Computed values

compound	symmetry	case	theory	remark	result	measured
Mg₃Pt (10-10)	P6₃/mmc	half a plane of Mg termination above Mg₂Pt	DFT-r2SCAN	-	directionally averaged tensile surface stress 2.1 N/m	-
MgFe₂Pt₉	P4/mmm	-	DFT-r2SCAN	-	DOS at the Fermi level 0.71 per eV per atom	-
C₄H₁₁Br₂N	Pnma	-	DFT-HSE06	-	theoretical minimum direct band gap 5.51 eV; theoretical band gap in the presence of spin-orbit coupling 5.38 eV; theoretical Eg^dir (with SOC) 5.38 eV	-
Ge3Si7	I-4m2	neutral Si vacancy (site 2 of 4), 50-atom cell	r²SCAN+rVV10	-	theoretical energy of the lowest unoccupied state relative to the highest occupied state 0.000 eV	-
KBr(110) (Fm-3m)/BiInO₃(100) (Pna2₁) interface	-	-	r²SCAN+rVV10	-	W_sep 0.466 J/m²; d_min (film–substrate) 2.60 Å; dipole-induced potential shift at the interface -1.16 eV	-
Nb₃SBr₇	P3m1	-	r²SCAN+rVV10	-	bulk modulus B0 34 GPa	-
LiAg3Cd2Ge2S4Se4	C2	-	SCAN0	-	theoretical Eg (direct) 2.198 eV	-
Zr₈Sn	I4/mmm	-	DFT-r2SCAN	-	average DOS within approximately ±0.2 eV of the Fermi level 0.972 states/eV per atom	-
C₁₄H₁₂CoN₂O₁₀	P-1	under 2 GPa pressure	r²SCAN+rVV10	-	volume per atom 8.4 Å3/atom	C14H12CoN2O10 (P-1) at ambient pressure: volume 9.77 Å³/atom (293 K, diffraction)
SiB glass (atomic ratio Si:B = 43:57, mass density 2.421 g cm⁻³)	-	-	r²SCAN+rVV10	a learned potential made the glass	elastic modulus 185.758 GPa; ⟨CN⟩ 5.047; mean bond length 1.996 Å; energy of formation ΔEf 0.261 eV per atom; pressure -2.592 GPa	-
Tb₃Cu₃Sb₄	I-43d	-	DFT-r2SCAN	-	average on-site force constant of Tb 93 N/m; average on-site force constant of Cu 95 N/m; average on-site force constant of Sb 122 N/m	-
Mg₂ZrIr	Fm-3m	-	DFT-r2SCAN	-	D_calc 7.93 g/cm^3; energy relative to competing phases 365 meV atom⁻¹; energy of cohesion 4.20 eV per atom; D(EF) 0.50 per eV per atom	-
Ag₅AsSe₄	P1	CB electrons	r²SCAN + spin-orbit coupling	The undoped crystal's own electrons and holes change the coefficient by 10 μV/K or more up to 10¹⁸ per cm³ at 900 K, and the second set's often at heavier doping and lower temperature too. Those values hang on the gap, and on giving electrons and holes the same relaxation time. r2SCAN usually makes a gap too narrow. HSE06 gives these bands a gap of 1.52 eV	maximum PF/τ at 300 K with a Seebeck coefficient of at least 100 μV/K in magnitude 6.4 ×10¹⁰ W/(m K² s)	-
monolayer PtSe2 on W(100)	-	-	r²SCAN+rVV10 with HSE06 band edges	the sheet didn't stay whole; this method failed a lab check: a barrier's change between two contacts, against spectra	barrier height ΦBn 1.848 eV; barrier height ΦBp -0.106 eV	-
NbB₂(0001) (P6/mmm)/Pr(0001) (P6₃/mmc) interface	-	-	r²SCAN+rVV10	-	W_sep 3.79 J/m²; d_min (film–substrate) 2.59 Å; work function difference (NbB₂ minus Pr) 3.09 eV	-
ScO glass (atomic ratio Sc:O = 40:60)	-	Br-for-O substitution	DFT-HSE06	this method missed its lab check; a learned potential made the glass; only 2 of 5 sites gave a value	standard deviation over sites of the vertical charge transition level above the VBM, charge -1 to 0 0.11 eV	-
Au2AsP2	C2/m	-	HSE06 + spin-orbit coupling	-	intrinsic electrical conductivity divided by the relaxation time at 300 K 1.8 ×10¹⁸ per Ω m s; intrinsic electrical conductivity divided by the relaxation time at 600 K 4.1 ×10¹⁸ per Ω m s; intrinsic electrical conductivity divided by the relaxation time at 900 K 6.9 ×10¹⁸ per Ω m s	-
Pb₄Se₂STe	Cmmm	-	DFT (LDA)	-	lowest q = 0 optical phonon frequency ν_opt (minus sign if imaginary) 28.24 1/cm	-
Sc2Fe2Ga	Immm	-	DFT-r2SCAN	-	mean Sc Bader volume 11.9 Å^3; mean Fe Bader volume 19.8 Å^3; mean Ga Bader volume 20.2 Å^3	-
BaAgNiF6	C2	-	r²SCAN+U	-	dE_g/dP -19.1 meV/GPa; theoretical derivative of the band gap with respect to ln V 1.10 eV; theoretical slope of the minimum direct gap vs. ln(V/V0) 1.09 eV; volume dependence of the magnetic moment, ∂ln m/∂ln V 0.03; bulk modulus 57.5 GPa	-
Ba₂Eu₂Cu₂Ti₂O₁₁	P4/mmm	-	DFT-r2SCAN	-	formation enthalpy -2.78 eV per atom	-
ZrMo₄	-	(100) slab, around 7 Å thick, {210} surface in the parent cubic setting, substitutional W on the outermost Mo sites	HSE12s+SOC	-	theoretical electronic band gap 0.00 eV	-
CaCoGe₂O₆	C2/c	-	r²SCAN+U	-	rms vibrational amplitude of calcium along a single axis at T = 0 K 0.048 Å; rms vibrational amplitude of cobalt along a single axis at T = 0 K 0.041 Å; rms vibrational amplitude of germanium along a single axis at T = 0 K 0.035 Å; rms vibrational amplitude of oxygen along a single axis at T = 0 K 0.057 Å	-
K₂Pt₄As₂P	I-4m2	-	DFT-r2SCAN	-	theoretical electronic band gap 0.00 eV	-
CdSeF6	R-3	-	DFT-r2SCAN	-	me* (∥ ab) 1.3 mₑ; c-axis electron effective mass 0.82 mₑ	-
SrLaAlS₄	P2₁/m	-	DFT-r2SCAN	elastically unstable	11 component of the elastic stiffness tensor in Voigt notation 92.3 GPa; 12 component of the elastic stiffness tensor in Voigt notation 21.7 GPa; 13 component of the elastic stiffness tensor in Voigt notation 32.7 GPa; 22 component of the elastic stiffness tensor in Voigt notation 65.5 GPa; 23 component of the elastic stiffness tensor in Voigt notation 18.9 GPa; 33 component of the elastic stiffness tensor in Voigt notation 95.9 GPa	-
LaCo₄Ge₂	P4₂/mnm	-	DFT-r2SCAN	-	ρλ figure of merit along the worst transport axis 26.3 ×10⁻¹⁶ Ω m²; spin polarisation of the current 61 %	-
BaCu₂(AsO₄)₂	P2₁/c	-	DFT-r2SCAN	-	Neel temperature 32 K; mean-field transition temperature TMF 56 K; Curie–Weiss temperature -45 K; magnon bandwidth W 31 meV; maximum magnon velocity 16 km/s; min. magnon speed 4.2 km/s	-
SrRhSn₂	Cmcm	-	DFT-r2SCAN	-	shear elastic modulus 24.1 GPa; Young's modulus E 65.0 GPa; Poisson's ratio ν 0.35; D_calc 6.90 g/cm^3; bulk modulus 68.9 GPa; universal anisotropy factor AU 0.43	-
Hf3ZrS6Se2	C2/m	-	vdW-DF	doubtful	average electron effective mass 0.63 mₑ	-
AgBGeO₄ (1 0 0)	I-4	12.1 Å thick	optB86b-vdW	-	surface electron affinity χ 3.98 eV	-
Mg₃Gd (1 1 0)	Fm-3m	5.1 Å thick	DFT-PBEsol	not the ground state	average distance from each atom to its closest neighbor 3.134 Å; vertical distance between the film's topmost and bottommost nuclei 3.471 Å; shortest interatomic distance 3.113 Å	-